Computed values

Formula, Symmetry, System, observed, Functional, Result
monoclinic Tm₂Rh₃Ge₅, C2/c, -, -, r²SCAN, distance to the convex hull 21 meV/atom; electronic DOS g(E_F) 0.41 per eV per atom; γ_bare 9.6 mJ/(mol K²); calculated density 9.63 g/cm³
orthorhombic Ni₄SiB, Pnma, -, -, r²SCAN, distance to the convex hull 24 meV/atom; cohesive energy 5.31 eV per atom; electronic DOS g(E_F) 0.49 per eV per atom; γ_bare 6.90 mJ/(mol K²); calculated density 7.81 g/cm³
tetragonal La₂CuCdAs₂O₂, P4̄m2, -, -, r²SCAN, distance to the convex hull 36 meV/atom; cohesive energy 4.97 eV per atom; electronic DOS g(E_F) 0.22 per eV per atom; γ_bare 4.16 mJ/(mol K²); calculated density 6.73 g/cm³
tetragonal Nb₂MoRu, P4/mmm, -, -, r²SCAN, distance to the convex hull 0.0 meV/atom; cohesive energy 6.48 eV per atom; electronic DOS g(E_F) 0.35 per eV per atom; γ_bare 3.28 mJ/(mol K²); calculated density 9.82 g/cm³
monoclinic PtCuAu₃, C2/c, -, -, r²SCAN, distance to the convex hull 64 meV/atom; cohesive energy 3.98 eV per atom; electronic DOS g(E_F) 0.32 per eV per atom; γ_bare 3.75 mJ/(mol K²); calculated density 17.65 g/cm³; formation energy per atom including spin-orbit coupling -0.014 eV per atom
hexagonal LuTa₇O₁₉, P6̄c2, -, -, r²SCAN, S_vib at 50 K 46 J/(mol K); S_vib at 100 K 146 J/(mol K); S_vib at 200 K 359 J/(mol K); S_vib at 298 K 540 J/(mol K); S_vib at 600 K 937 J/(mol K); S_vib at 1000 K 1264 J/(mol K)
cubic ScNbCo₄, F4̄3m, -, -, r²SCAN, distance to the convex hull 67 meV/atom; cohesive energy 5.01 eV per atom; electronic DOS g(E_F) 0.78 per eV per atom; γ_bare 11.04 mJ/(mol K²); calculated density 7.82 g/cm³
monoclinic Fe₃NiAs₄, Pm, -, -, "r2SCAN, harmonic, at constant volume", "constant-volume heat capacity at 298 K (r2SCAN, harmonic approximation) 185.6 J/(mol K)"
cubic Hf₆InBi, Pm3̄, -, -, r²SCAN, distance to the convex hull 68 meV/atom; cohesive energy 5.46 eV per atom; electronic DOS g(E_F) 1.00 per eV per atom; γ_bare 18.96 mJ/(mol K²); calculated density 13.16 g/cm³; formation energy per atom including spin-orbit coupling -0.088 eV per atom
antiperovskite tetramanganese nitride (Mn4N), Pm3̄m, -, -, r²SCAN, specific heat capacity at 300 K 0.468 J/(g K); electronic part of the specific heat 1.5 J/(mol K)
Mg12AuIn3, P4/mmm, -, -, r²SCAN, distance to the convex hull 28 meV/atom; cohesive energy 2.11 eV per atom; electronic DOS g(E_F) 0.35 per eV per atom; γ_bare 13.1 mJ/(mol K²); calculated density 4.05 g/cm³; formation energy per atom including spin-orbit coupling -0.169 eV per atom
orthorhombic MgHg₂Te₃, Cmc2₁, -, -, r2SCAN+rVV10, isochoric molar heat capacity at 50 K 80.4 J/(mol K); isochoric molar heat capacity at 100 K 118.2 J/(mol K); isochoric molar heat capacity at 200 K 139.2 J/(mol K); isochoric molar heat capacity at 298 K 144.6 J/(mol K); isochoric molar heat capacity at 600 K 148.2 J/(mol K); isochoric molar heat capacity at 1000 K 149.4 J/(mol K)
tetragonal Mn₃CoPd₁₂, P4/mmm, -, -, r²SCAN, distance to the convex hull 15 meV/atom; cohesive energy 4.24 eV per atom; electronic DOS g(E_F) 0.81 per eV per atom; γ_bare 30.6 mJ/(mol K²); calculated density 10.6 g/cm³
γ′-trinickel aluminide (Ni3Al), -, -, Sommerfeld coefficient = 26 mJ/(mol K²) (Cu3Au type), PBEsol+DMFT, γ_el 21.352 mJ/(mol K²)
hexagonal close-packed lead (Pb), -, initially HCP, "Pb (Fm-3m): linear thermal expansion coefficient = 29.1 10⁻⁶/K (293 to 373 K, 99.9% pure), Grüneisen parameter = 2.73 (293 K, from expansion), heat capacity = 26.4 J/(mol K) (298.15 K, evaluated compilation); Pb (fcc, Fm-3m): linear thermal expansion coefficient = 29 10⁻⁶/K (273 to 373 K); Pb (phase not stated): linear thermal expansion coefficient = 29 10⁻⁶/K (273 to 373 K, mean, from total elongation 0-100 °C)", GGA-PBEsol, lowest Γ-point phonon frequency excluding acoustic modes (imaginary reported as negative) 27.35 cm⁻¹; average linear thermal expansion coefficient at 300 K 25.46 ppm/°C; CTE perpendicular to c at 300 K 27.40 ppm/°C; linear expansion coefficient α_∥c at 300 K 21.60 ppm/°C; mode-averaged Grüneisen parameter at T = 300 K 2.621; heat capacity at constant pressure (300 K) 26.70 J/(mol K)
hexagonal SrTiSi₃O₉, P6̄c2, -, -, r²SCAN, isochoric molar heat capacity at 50 K 34 J/(mol K); isochoric molar heat capacity at 100 K 88 J/(mol K); isochoric molar heat capacity at 200 K 174 J/(mol K); isochoric molar heat capacity at 298 K 228 J/(mol K); isochoric molar heat capacity at 600 K 304 J/(mol K); isochoric molar heat capacity at 1000 K 330 J/(mol K)